DFT results

half-Heusler IrZrSb, start: r²SCAN by G0W0 from r²SCAN → least direct gap by G0W0 from r2SCAN 2.24 eV, excess of the least direct gap over the band gap by G0W0 from r2SCAN 0.32 eV [measured: smallest direct gap 1.9 eV (powder, diffuse reflectance)]
Ga4GeSiTe2 [I-4], start: r²SCAN by G0W0 from r²SCAN → least direct gap by G0W0 from r2SCAN 1.44 eV, excess of the least direct gap over the band gap by G0W0 from r2SCAN 0.03 eV
Ra2PbSn2S5 [P-1], start: r²SCAN by G0W0 from r²SCAN → least direct gap by G0W0 from r2SCAN 2.36 eV, excess of the least direct gap over the band gap by G0W0 from r2SCAN 0.06 eV
SnGaCaH [P3m1], start: r²SCAN by G0W0 from r²SCAN → least direct gap by G0W0 from r2SCAN 1.65 eV
BeK2GeSe4 [I-42m] by G0W0 from r²SCAN → least direct gap by G0W0 from r2SCAN 3.67 eV, excess of the least direct gap over the band gap by G0W0 from r2SCAN 0.24 eV
Ga2Sb2Te5 [P3m1], start: r²SCAN by G0W0 from r²SCAN → least direct gap by G0W0 from r2SCAN 0.91 eV, excess of the least direct gap over the band gap by G0W0 from r2SCAN 0.05 eV
VKF6 [Fm-3m] by G0W0 from r²SCAN → least direct gap by G0W0 from r2SCAN 7.60 eV, excess of the least direct gap over the band gap by G0W0 from r2SCAN 0.00 eV
beta-Y2Si2O7 [C2/m] by G0W0 from r²SCAN → least direct gap by G0W0 from r2SCAN 7.64 eV, excess of the least direct gap over the band gap by G0W0 from r2SCAN 0.00 eV
TiPbGeO5 [Fmmm], start: r²SCAN by G0W0 from r²SCAN → least direct gap by G0W0 from r2SCAN 4.87 eV, excess of the least direct gap over the band gap by G0W0 from r2SCAN 0.09 eV